First-principles data

Experiment gives unstrained La3Te4 (I-43d) a volume of 31.79 Å³/atom (diffraction). At the MACE-MPA-0 (machine-learned potential) level, Th3P4-type La3Te4 ([110] axis strained uniaxially by -1%) shows an atomic volume of 32.5 Å^3/atom.

According to DFT-HSE06, BiBr6CsSn (P312, No. 149) has an atomic volume of 45.1 Å^3/atom.

At the r2SCAN+rVV10 level, B2F3O3Sb (P2_1, No. 4) shows an atomic volume of 11.9 Å^3/atom.

According to MS-PBEl, Sc3Ni2Zn (P4/mmm) has an atomic volume of 16.9 Å^3/atom.

According to DFT-HSE06, Al2CaSeTe3 (P1, No. 1) has an atomic volume of 32.8 Å^3/atom.

According to r2SCAN+rVV10, Al6Co2NiRh2Ru (Pmm2, No. 25) has an atomic volume of 12.3 Å^3/atom.

At the r2SCAN+U level, CrGeNbO6 (P4_2nm, No. 102) shows an atomic volume of 10.4 Å^3/atom.

Measurements on Cu2MgSe4Si (Pmn21) find a volume of 21.98 Å³/atom (293 K, diffraction). According to r2SCAN+rVV10, Cu2MgSe4Si (Pmn2_1, No. 31) has an atomic volume of 21.7 Å^3/atom.

At the r2SCAN+rVV10 level, Sr2AuTe (Cmcm) shows an atomic volume of 33.4 Å^3/atom.

According to DFT-r2SCAN, AsPSnZn (P-4, No. 81) (superlattice period 2 + 2) has an atomic volume of 23.9 Å^3/atom.

At the MEAM (force field) level, MnNi2 (C2/m, No. 12) ([010] axis strained uniaxially by +1.5%) shows an atomic volume of 11.5 Å^3/atom.

According to DFT-r2SCAN, As2Mo9Sb2Ta4 (C2/m, No. 12) (spin polarisation off) has an atomic volume of 17.5 Å^3/atom.

According to PET-MAD-S 1.6 (machine-learned potential), InMg7 (P-6m2, No. 187) has an atomic volume of 22.5 Å^3/atom.

At the r2SCAN+rVV10 level, HoNO4 (Pcca, No. 54) shows an atomic volume of 11.2 Å^3/atom.

According to SevenNet-0+D3(BJ) (machine-learned potential), ILi2O6Y (R-3, No. 148) (P = 4 GPa) has an atomic volume of 11.3 Å^3/atom.

At the DFT-r2SCAN level, CdPb2SnTe4 (P2/m, No. 10) shows an atomic volume of 32.5 Å^3/atom.